Calculated properties

At the r2SCAN meta-GGA level, Rh$_{3}$Ga$_{2}$Al$_{2}$ (R$\bar{3}$m) shows an E$_{hull}$ of 87 meV per atom, a crystal binding energy relative to isolated atoms of 5.00 eV atom⁻¹, a density of states at the Fermi level of 0.49 per eV per atom, a bare Sommerfeld coefficient of 8.12 mJ/(mol K²) and a density of 8.11 g cm⁻³.

At the r2SCAN meta-GGA level, CaGa$_{2}$As$_{2}$ (R$\bar{3}$m) shows a lattice vibrational entropy at 50 K of 17.0 J/(mol K), a lattice vibrational entropy at 100 K of 57.5 J/(mol K), a lattice vibrational entropy at 200 K of 125.0 J/(mol K), a lattice vibrational entropy at 298 K of 170.5 J/(mol K), a lattice vibrational entropy at 600 K of 255.0 J/(mol K) and a lattice vibrational entropy at 1000 K of 318.5 J/(mol K).

According to r2SCAN meta-GGA, Ti$_{6}$Sn$_{2}$ON (C2/m) has an E$_{hull}$ of 57 meV per atom, a crystal binding energy relative to isolated atoms of 5.39 eV atom⁻¹, a density of states at the Fermi level of 0.66 per eV per atom, a bare Sommerfeld coefficient of 15.5 mJ/(mol K²), a density of 6.24 g cm⁻³ and a formation enthalpy with spin-orbit coupling of -1.164 eV atom⁻¹.

At the r2SCAN meta-GGA level, CaPtGa$_{2}$ (Cmcm) shows a constant-volume heat capacity at 50 K of 36.4 J/(mol K), a constant-volume heat capacity at 100 K of 71.6 J/(mol K), a constant-volume heat capacity at 200 K of 91.2 J/(mol K), a constant-volume heat capacity at 298 K of 95.6 J/(mol K), a constant-volume heat capacity at 600 K of 98.8 J/(mol K) and a constant-volume heat capacity at 1000 K of 99.2 J/(mol K).

According to r2SCAN meta-GGA, Ti6Co2N (P21/c) has an E$_{hull}$ of 99 meV per atom, a crystal binding energy relative to isolated atoms of 5.27 eV atom⁻¹, a density of states at the Fermi level of 0.74 per eV per atom, a bare Sommerfeld coefficient of 15.66 mJ/(mol K²) and a density of 5.47 g cm⁻³.

Measurements on Na2O (Fm-3m) find a heat capacity of 69.1 J/(mol K) (298 K). According to r2SCAN meta-GGA, disodium oxide (Na2O) (Fm$\bar{3}$m) has a constant-volume heat capacity at 50 K of 8.7 J/(mol K), a constant-volume heat capacity at 100 K of 31.8 J/(mol K), a constant-volume heat capacity at 200 K of 57.6 J/(mol K), a constant-volume heat capacity at 298 K of 66.0 J/(mol K), a constant-volume heat capacity at 600 K of 72.6 J/(mol K) and a constant-volume heat capacity at 1000 K of 74.1 J/(mol K).

According to r2SCAN meta-GGA, Ti10CuSn7 (P-31m) has an E$_{hull}$ of 0.0 meV per atom, a crystal binding energy relative to isolated atoms of 4.48 eV atom⁻¹, a density of states at the Fermi level of 0.67 per eV per atom, a bare Sommerfeld coefficient of 28.3 mJ/(mol K²), a density of 6.91 g cm⁻³ and a formation enthalpy with spin-orbit coupling of -0.399 eV atom⁻¹.

According to PBEsol+DMFT, a (001) slab of Sc$_{2}$TaNbGe$_{2}$ (thickness ≈ 15 Å, Zr substituted for the outermost Sc) has a coefficient of the T-linear term in the electronic heat capacity of 13.350 mJ/(mol K²).

At the r2SCAN meta-GGA level, TiFeNi$_{14}$ (P4/mmm) shows an E$_{hull}$ of 43 meV per atom, a crystal binding energy relative to isolated atoms of 4.76 eV atom⁻¹, a density of states at the Fermi level of 1.13 per eV per atom, a bare Sommerfeld coefficient of 42.6 mJ/(mol K²) and a density of 8.86 g cm⁻³.

According to r2SCAN meta-GGA, Rh$_{3}$Zn$_{2}$Ge$_{2}$ (R$\bar{3}$m) has an E$_{hull}$ of 83 meV per atom, a crystal binding energy relative to isolated atoms of 4.29 eV atom⁻¹, a density of states at the Fermi level of 0.47 per eV per atom, a bare Sommerfeld coefficient of 7.77 mJ/(mol K²) and a density of 9.41 g cm⁻³.

At the r2SCAN meta-GGA level, Co$_{3}$NiRh$_{4}$ (I4/mmm) shows an E$_{hull}$ of 36 meV per atom, a crystal binding energy relative to isolated atoms of 5.06 eV atom⁻¹, a density of states at the Fermi level of 0.86 per eV per atom, a bare Sommerfeld coefficient of 16.24 mJ/(mol K²) and a density of 10.61 g cm⁻³.

In experiments on CoCr2O4 (Fd-3m), the heat capacity is 157.22 J/(mol K) (298 K). At the r2SCAN+U level, cobalt(II) chromite spinel (CoCr2O4) shows a constant-volume heat capacity at 50 K of 8.4 J/(mol K), a constant-volume heat capacity at 100 K of 35.7 J/(mol K), a constant-volume heat capacity at 200 K of 92.4 J/(mol K), a constant-volume heat capacity at 298 K of 126.0 J/(mol K), a constant-volume heat capacity at 600 K of 159.6 J/(mol K) and a constant-volume heat capacity at 1000 K of 168.7 J/(mol K).

At the r2SCAN meta-GGA level, Ti$_{3}$CO$_{3}$ (P2$_{1}$/m) shows an E$_{hull}$ of 11 meV per atom, a crystal binding energy relative to isolated atoms of 6.86 eV atom⁻¹, a density of states at the Fermi level of 0.24 per eV per atom, a bare Sommerfeld coefficient of 4.06 mJ/(mol K²) and a density of 4.54 g cm⁻³.

According to r2SCAN meta-GGA, La$_{5}$Ag$_{2}$Bi (I4/mcm) has an E$_{hull}$ of 38 meV per atom, a crystal binding energy relative to isolated atoms of 3.90 eV atom⁻¹, a density of states at the Fermi level of 1.00 per eV per atom, a bare Sommerfeld coefficient of 18.80 mJ/(mol K²), a density of 7.28 g cm⁻³ and a formation enthalpy with spin-orbit coupling of -0.434 eV atom⁻¹.

At the PET-OMAD-S (machine-learned potential) level, half-Heusler ScRhTe shows a wavenumber of the lowest-lying optical phonon at the Brillouin zone centre (negative if imaginary) of 162.0 1/cm, an average linear thermal expansion coefficient at 300 K of 11.15 ppm/K, a Grüneisen parameter at 300 K of 1.911, a C$_{P}$(T = 300 K) of 72.12 J/(mol K) and a S_298.15 of 100.26 J/(mol K).

At the r2SCAN meta-GGA level, Y$_{2}$PdGe (P2$_{1}$/m) shows an E$_{hull}$ of 8 meV per atom, a crystal binding energy relative to isolated atoms of 5.03 eV atom⁻¹, a density of states at the Fermi level of 0.17 per eV per atom, a bare Sommerfeld coefficient of 1.56 mJ/(mol K²) and a density of 6.44 g cm⁻³.

At the r2SCAN meta-GGA level, CsCd$_{4}$As$_{3}$ (P4/mmm) shows a wavenumber of the lowest-lying optical phonon at the Brillouin zone centre (negative if imaginary) of 39.53 1/cm, an average linear thermal expansion coefficient at 300 K of 21.83 ppm/K, a Grüneisen parameter at 300 K of 1.328, a C$_{P}$(T = 300 K) of 199.84 J/(mol K) and a S_298.15 of 377.52 J/(mol K).

At the r2SCAN meta-GGA level, TaCrB (Pnma) shows an E$_{hull}$ of 71 meV per atom, a crystal binding energy relative to isolated atoms of 6.41 eV atom⁻¹, a density of states at the Fermi level of 0.36 per eV per atom, a bare Sommerfeld coefficient of 2.58 mJ/(mol K²), a density of 11.9 g cm⁻³ and a formation enthalpy with spin-orbit coupling of -0.538 eV atom⁻¹.

At the PBEsol+DMFT level, HfPtPdAg (I$\bar{4}$m2) shows a coefficient of the T-linear term in the electronic heat capacity of 3.412 mJ/(mol K²).

In the lab, CdP2 (P43212) shows a heat capacity of 68.19 J/(mol K) (300 K). At the r2SCAN+rVV10, harmonic, at constant volume level, cadmium diphosphide (CdP2) (Pna2$_{1}$) shows a r2SCAN harmonic phonon heat capacity at 298 K of 65.4 J/(mol K).

At the r2SCAN meta-GGA level, Cu4Au5 (I4/mmm) shows an E$_{hull}$ of 21 meV per atom, a crystal binding energy relative to isolated atoms of 3.66 eV atom⁻¹, a density of states at the Fermi level of 0.28 per eV per atom, a bare Sommerfeld coefficient of 5.85 mJ/(mol K²), a density of 15.26 g cm⁻³ and a formation enthalpy with spin-orbit coupling of -0.044 eV atom⁻¹.

At the r2SCAN meta-GGA level, Sr$_{2}$Au$_{6}$SiAs (Pmmn) shows an E$_{hull}$ of 77 meV per atom, a crystal binding energy relative to isolated atoms of 3.71 eV atom⁻¹, a density of states at the Fermi level of 0.38 per eV per atom, a bare Sommerfeld coefficient of 8.9 mJ/(mol K²), a density of 10.62 g cm⁻³ and a formation enthalpy with spin-orbit coupling of -0.552 eV atom⁻¹.

At the r2SCAN meta-GGA level, LiNbO3-type ZnGeO3 (R3c) shows a constant-volume heat capacity at 50 K of 10.0 J/(mol K), a constant-volume heat capacity at 100 K of 33.5 J/(mol K), a constant-volume heat capacity at 200 K of 71.5 J/(mol K), a constant-volume heat capacity at 298 K of 93.0 J/(mol K), a constant-volume heat capacity at 600 K of 115.0 J/(mol K) and a constant-volume heat capacity at 1000 K of 121.0 J/(mol K).

At the PBEsol+DMFT level, MoP2 (Cmc21) (-2% biaxial strain in the (100) plane) shows a coefficient of the T-linear term in the electronic heat capacity of 1.449 mJ/(mol K²).